Task: estimate the PBEsol+DMFT at 600 K, paramagnetic result for MnScTiO4 (C2/c) (double counting: following, kelvin: 600).
Answer: DMFT band gap in the paramagnetic phase 0.5 eV, largest PM-state long-lived site magnetic moment along one axis calculated with DMFT 4.8 μB and largest DMFT instantaneous local moment m$_{inst}$ along the spin quantisation axis 4.85 μB

Q: What does r2SCAN+rVV10 give for Cs4RhSbCl12 (P4/mmm)?
A: The ΔH$_f$ is -1.67 eV atom⁻¹.

Task: estimate the r2SCAN+rVV10 result for PNS$_2$ (P1).
Answer: magnetic moment 0.00 μB/atom

Task: estimate the PBE+D3(BJ) result for a 2D sheet of ordered MoS$_{0.75}$Te$_{1.25}$ (Pm) (layer number N = 1).
Answer: cleavage energy 0.69 J/m2

Task: estimate the HSE06@PBE result for cadmium chloride (R$\bar{3}$m) (pressure: 3 GPa).
Answer: calculated min. direct gap 4.926 eV
As measured, CdCl2 (R-3m) at ambient pressure has a band gap of 6.4 eV (single crystal, near-normal-incidence reflectance).

Task: estimate the DFT (r2SCAN) result for ZrHg$_3$SnTe (P4/nmm).
Answer: ρ 9.92 g cm⁻³, cohesive energy 2.46 eV atom⁻¹ and electronic DOS g(E$_F$) 0.26 per eV per atom

Task: estimate the DFT (PBEsol) result for Cu3Sb (Fm-3m).
Answer: ρ 9.018 g cm⁻³, average nearest-neighbor distance 2.653 Å, unit cell dimension a 6.128 Å and mean distance d$_{avg}$ of the 8 nearest atoms from the Cu site 2.653 Å
Measurements on it find a = 6.01 Å (D0_3 (BiF3 type)).

Q: What does r2SCAN+rVV10 give for BaCu2As2 (I4/mmm)?
A: The maximum zone-center phonon frequency without the nonanalytic correction is 194 cm⁻¹.

Task: estimate the DFT (PBEsol) result for Sn$_3$SeTe$_2$ (P$\bar{3}$m1) (-1.2% isotropic strain within the (0001) plane).
Answer: unit cell dimension a 4.312 Å, lattice parameter c 10.82 Å, ρ 6.576 g cm⁻³, average nearest-neighbor distance 3.052 Å, smallest first-neighbour distance of tellurium 3.120 Å and longest Te bond length in the first coordination shell 3.124 Å

Q: What does r2SCAN+rVV10 give for Y2CI (P63/mmc)?
A: The total solar absorptance of a smooth, flat surface is 66 %, the −Re(ε)/Im(ε) at a wavelength of 633 nm is 0.00 and the reflectance R at λ = 633 nm is 27 %.

Q: What does DFT (LDA) give for ScAu (R$\bar{3}$m)?
A: The N(E) within ~0.4 eV of E$_F$ is 0.832 states/eV per atom.

Q: What does r2SCAN+rVV10 give for LiGaTeCl$_2$ (Pmn2$_1$)?
A: The magnetic moment is 0.00 μB/atom.

Q: What does at 0 K, r2SCAN give for SrB2S4 (Cc)?
A: The maximum clamped Pockels coefficient r^S is 5.11 pm/V, the clamped Pockels figure of merit n³r maximised over direction is 49.4 pm/V and the maximum ratio of clamped n³r to the dielectric constant in the field direction is 4.88 pm/V.

Task: estimate the DFT (r2SCAN) result for SrCd2Ge2 (I4/mmm).
Answer: volume per atom 23.9 Å³/atom
In experiments on it, the volume is 24.18 Å³/atom (diffraction).

Task: estimate the MACE-MPA-0 (machine-learned potential) result for NiGa (Pm$\bar{3}$m) (fixed RuGa cell).
Answer: polycrystalline P-wave velocity 3.357 km s⁻¹, aggregate shear-wave velocity V$_S$ 1.228 km s⁻¹ and Debye characteristic temperature from elastic data 172.1 K

Q: What does hybrid DFT (HSE06) give for LiMnSb (P4/nmm)?
A: The calculated smallest valence-to-conduction band separation at the same k-point is 1.52 eV.